Calculated properties

Crystal, Space group, Case, lab value, Functional, Result
rhombohedral Ba2CuSbF2, "R3m, no. 160", -, -, r²SCAN+rVV10 with independent particles and HSE06's gap, high-frequency dielectric constant ε_∞ in the independent-particle approximation 6.85; theoretical maximum solar cell efficiency for a film 500 nm thick 15.8 %; absorption coefficient at 589 nm 2.71 per μm
rock-salt HfC, Fm-3m, +1% biaxial strain in the (001) plane, unstrained HfC (Fm-3m): resistivity 40 μΩ cm (ceramic), r2SCAN, ρ(300 K) 14.2 uOhm cm
chalcopyrite silver thiogallate, "I-42d, no. 122", -, band gap 2.7 eV, HSE06@PBE, calculated min. direct gap 2.161 eV
orthorhombic Ba2ReO5, "Cmcm, no. 63", ISPIN = 1, Ba2ReO5 (Pnma): volume 15.08 Å³/atom (diffraction), PBE, V/N 17.5 Å3/atom
orthorhombic LiNi2AlO4, "Cmmm, no. 65", -, -, r²SCAN+U, highest magnetic moment on any atom 1.64 μB; magnetization 0.00 T; magnetic energy difference ΔE = E_other − E_FM (lowest-energy other order) -125 meV per magnetic atom
KAg3F4, Pm-3m, -, -, r2SCAN, density ρ 5.82 g/cm^3; E_coh 3.19 eV/atom
trigonal SiGe, "P-3m1, no. 164", "under uniaxial strain of +3.6% in the [0001] direction, other dimensions fixed", -, r2SCAN, strain energy per atom 16.12 meV/atom; applied uniaxial stress (σ > 0 for tension) 6.623 GPa
2H-tungsten ditelluride, -, "isolated sheet, 2-layer-thick film", -, rev-vdW-DF2, energy of cleavage 0.35 J m⁻²